Computed values

ScNaSSe (R3m, #160) | GAM | computed band-gap energy 1.6 eV
Ra3Co2H12 (P-3m1, #164) | r²SCAN | average volume per atom 14 Å3/atom
C10H8ClCuN2S (P-1, #2) | r2SCAN+rVV10 | m_e* 8.30 mₑ
ferroelectric orthorhombic HfO2(110)/cubic BaSnO3(110) stack | r2SCAN+rVV10 | work of separation per unit area 2.25 J m-2 | shortest nearest-neighbor distance across the interface 1.98 Å | interfacial dipole shift -0.486 eV
Nb4Rh3Ir (Pmmm, #47) | r²SCAN | ε_2 at 3 eV excluding the intraband (Drude) term 21 | ε_2 at 5 eV excluding the intraband (Drude) term 15
Cu2InAlSe2S2 (C2, #5) | r2SCAN + spin-orbit coupling (remark: The undoped crystal's own electrons and holes change the coefficient by 10 μV/K or more up to 10¹⁸ per cm³ at 900 K, and the second set's often at heavier doping and lower temperature too. Those values hang on the gap, and on giving electrons and holes the same relaxation time. r2SCAN usually makes a gap too narrow. HSE06 gives these bands a gap of 1.71 eV) | undoped electrical conductivity over relaxation time at 600 K 0.00095 ×10¹⁸ per Ω m s | undoped electrical conductivity over relaxation time at 900 K 0.036 ×10¹⁸ per Ω m s
amorphous Ga36Sn35Zn29 oxide | r2SCAN with HSE06's shift (remark: a learned potential made the glass) | index of refraction at 633 nm 1.998
MnTiS4 (P2/m, #10) | r2SCAN+rVV10 | energy above the convex hull 26 meV per atom | cohesive energy E_c 4.58 eV/atom | ρ_calc 3.42 g cm⁻³
anatase TiO2 | vdW-DF-cx (remark: without LO-TO splitting) | highest optical phonon frequency at Γ 614 cm^-1; vs experiment: highest zone-centre phonon = 639 cm⁻¹ (anatase, powder, Raman)
PaBr4F (I4/m, #87) | r2SCAN+rVV10 | computed E_g^dir (with SOC) 1.92 eV
MgNiSn (Pnma, #62) | r²SCAN | spectral extent of optical hyperbolicity 0.00 eV | avg. Im ε_inter for λ from 800 to 2500 nm 34
PdPt4Cu4 (I4/mmm) | r²SCAN | plasma frequency ω_p 5.41 eV | Fermi-surface rms average of v_F 5.22 ×10⁵ m/s | ρ_0 × λ 9.74 ×10⁻¹⁶ Ω m² | smallest intraband plasma frequency 5.17 eV | ħω_p (max) 5.87 eV | ρλ product along the best axis 8.67 ×10⁻¹⁶ Ω m²
Mn2P3O10 (P21/m) | r2SCAN+U shifted to the HSE06 gap | zero-frequency electronic refractive index 3.41 | high-frequency dielectric constant ε_∞ 11.6 | index of refraction at 589 nm 1.66 | long-wavelength refractive-index anisotropy 3.269 | birefringence at 589 nm 0.749 | energy at which direct absorption first reaches 1 per micrometre 0.55 eV
BaSrHgPb (F-43m, #216) | PET-OMAD-S (machine-learned potential) | speed of sound (longitudinal, polycrystalline) 2.601 km/s | transverse sound velocity v_t of the polycrystalline aggregate 1.520 km/s | elastic Debye temperature θ_D 154.7 K
TlVO2F2 (P2_1/m, #11) | HSE | computed minimum vertical gap between the valence and conduction bands 3.40 eV | computed E_gap with SO coupling 2.82 eV | computed E_g^dir (with SOC) 3.39 eV
CoPtNi2Si5 (Imm2, #44), ε_biax = +4.5% in the (001) plane | HSE | D(E) averaged from about 0.2 eV below to about 0.2 eV above E_F 0.273 states/eV per atom